First-principles data

## hexagonal InAl11O17 (P63/mmc)
DFT (r2SCAN) results
linear pressure coefficient of Eg: -3.6 meV/GPa
computed band-gap deformation potential dE_g/d ln V: 0.61 eV
computed change in the smallest direct energy gap per unit volumetric strain: 0.53 eV
bulk modulus −V(∂P/∂V): 169 GPa

## triclinic SrMoN3 (P1), Si substituting for N (SiN), site 1a at 0.65 0.38 0.68
r²SCAN with HSE06 band edges results
triple donor level (3+/2+) above Ev: 0.77 eV
triple donor level (3+/2+) below Ec: 0.66 eV

## tetragonal Ag2BeSnSe4 (I-42m), Sb substituting for Sn (SbSn), in the growth that favours it most
r²SCAN+rVV10 with HSE06 band edges results
remark: further charges may be stable
E_form (EF at midgap): 0.82 eV

## tetragonal Cu3SbSe4 (I-42m)
DFT (r2SCAN) results
volume per atom: 23 Å^3/atom
experimental value: volume = 22.59 Å³/atom (diffraction)

## trigonal K3CaMn2Br9 (P-3m1)
r²SCAN+U+rVV10 results
mh (∥ ab): 2.3 m0
hole effective mass along the c axis: 8.6 m0

## BeZnGe2As4 (I-4), Zn vacancy, in the growth that favours it most
r²SCAN with HSE06 band edges results
formation energy at the VBM for charge state 0: 2.50 eV
formation energy at the VBM for charge state -1: 2.52 eV
formation energy at the VBM for charge state -2: 2.62 eV

## hexagonal SrFe12O19 (strontium hexaferrite) (P63/mmc)
r²SCAN+U results
mh (∥ ab): 2.0 m0

## tetragonal Na2RaSnS4 (I-42m)
r²SCAN+rVV10 results
formation energy from the elements: -1.4 eV atom⁻¹

## trigonal Pt3Co4Ge4 (P3m1)
PET-OMat-S (machine-learned potential) results
B0: 151 GPa

## orthorhombic TiRu6Al5 (Cmmm)
DFT (r2SCAN) results
B0: 223 GPa

## trigonal In4P2AsSb (P3m1)
DFT (r2SCAN) results
formation energy from the elements: -0.3 eV atom⁻¹

## orthorhombic SrCaPd2O6 (Amm2), -2.4% uniaxial strain along [010], other dimensions held
PBEsol+DMFT results
largest persistent d-electron local moment in the paramagnet: 0.000 μB
maximum instantaneous local moment of a d shell: 1.113 μB

## orthorhombic Ta6WIr5 (Cmmm)
hybrid DFT (HSE06) results
volume per atom: 16 Å^3/atom

## α-quartz silica, Mg–Cu complex (Mg(Si)–Cu(i))
hybrid DFT (HSE06) results
remark: Mg_Si–Cu_i(0) can rearrange into a lower defect; Mg_Si–Cu_i can rearrange into a lower defect
acceptor level (0/1-) above Ev: 3.95 eV
acceptor level (0/1-) below Ec: 3.83 eV

## orthorhombic Au5In2 (Cccm)
DFT-PBEsol results
computed band gap: 0.0 eV

## Immm RbO(001) on Pbam PbZrO3(001)
r²SCAN+rVV10 with HSE06 band edges results
VBO (film − the substrate): 3.07 eV
CBO (film − the substrate): 3.04 eV

## tetragonal ordered AlP0.5Sb0.5 (P-4m2), +1% biaxial strain in the (110) plane
DFT-PBEsol results
volume per atom: 25 Å^3/atom

## Sc5PtGa4 (P4/mmm)
DFT (r2SCAN) results
formation energy from the elements: -0.8 eV atom⁻¹

## hexagonal Ca2Ga (P-62m)
DFT (r2SCAN) results
Ga 4s orbital occupancy per atom: 1.7
DOS-weighted average of E − EF over occupied Ga 4s states: -5.62 eV
Ga 4p orbital occupancy per atom: 3.5
DOS-weighted average of E − EF over occupied Ga 4p states: -0.95 eV

## monoclinic Nb2Ru7Co3 (Pm)
DFT (r2SCAN) results
average DOS within approximately ±0.4 eV of the Fermi level: 0.953 states/eV per atom
spin polarisation of the electronic states near the Fermi level: -10.71 %
largest local magnetic moment (spin contribution): 1.696 μB

## 8H-zinc sulfide, Cu substituting for Zn (CuZn), site 2b at 1/3 2/3 0.12, in the growth that favours it most
r²SCAN with HSE06 band edges results
formation energy at the VBM for charge state +3: 1.20 eV
formation energy at the VBM for charge state +1: 0.23 eV
formation energy at the VBM for charge state 0: 0.55 eV
formation energy at the VBM for charge state -1: 1.75 eV

## orthorhombic BaCaMgBi2 (Cmc21)
HSE06+SOC results
intrinsic charge-carrier density (ni, 300 K): 3.8e+17 cm⁻³
intrinsic charge-carrier density (ni, 600 K): 3.4e+18 cm⁻³
intrinsic charge-carrier density (ni, 900 K): 1e+19 cm⁻³

## pyroxene SrCoGe2O6, (110) surface, O-terminated, with CoO beneath, from the bulk band edges
r²SCAN+U results
surface IP: 6.6 eV

## HfSiC2 (Pmc21), (010) surface, 6.2 Å film
DFT (r2SCAN) results
computed min. direct gap: 0.813 eV

## BaCu2O2(001) deposited on NaInSe2(10-14)
r²SCAN+rVV10 with HSE06 band edges results
VBO (film − the substrate): 0.16 eV
CBO (film − the substrate): 0.96 eV

## trigonal CaLaIrO6 (P-31c)
DFT (r2SCAN) results
zz component of the Ca electric-field-gradient tensor in its principal axis system: 1.94 ×10²¹ V/m²
EFG asymmetry parameter η at the Ca site: 0.00
Ca quadrupolar coupling constant CQ (absolute value): 1.91 MHz
frequency of the uppermost Ca NQR line: 0.410 MHz
zz component of the La electric-field-gradient tensor in its principal axis system: 0.41 ×10²¹ V/m²
EFG asymmetry parameter η at the La site: 0.00

## monoclinic Tl2PbNpI8 (P2/m)
r²SCAN+U results
average Bader volume of Tl: 34.9 Å^3
average Bader volume of Pb: 27.9 Å^3
average Bader volume of Np: 21.6 Å^3
average Bader volume of I: 54.0 Å^3

## monoclinic Zr3O3N2 (Cm)
hybrid DFT (HSE06) results
ε_inf: 5.02
n: 2.24
optical birefringence: 0.217
sub-gap reflectivity R: 0.147
αel: 15.6 Å³ per formula unit

## TiGeO4 (I41md), B substituting for Ge, 1 in 8
hybrid DFT (HSE06) results
computed widest DOS gap near the Fermi level EF: 3.144 eV
computed electronic gap between occupied and empty levels: 0.000 eV

## rhombohedral YMg2Pd9 (R-3m)
DFT (r2SCAN) results
CIELAB lightness L*: 82
redness (a*): 1
colour coordinate b*: 4
chroma C*: 4

## tetragonal Ni8Sn (I4/mmm)
DFT (r2SCAN) results
elastic modulus c11: 330 GPa
elastic modulus c12: 100 GPa
elastic modulus c13: 158 GPa
elastic modulus c33: 271 GPa
elastic modulus c44: 116 GPa
elastic modulus c66: 48.4 GPa

## hexagonal Y2SnN (P63/mmc)
DFT (r2SCAN) results
modulus of elasticity in shear: 61.5 GPa
modulus of elasticity in tension: 153 GPa
transverse contraction ratio: 0.24
D_calc: 6.20 g/cc
bulk modulus −V(∂P/∂V): 99.4 GPa
A^U: 0.01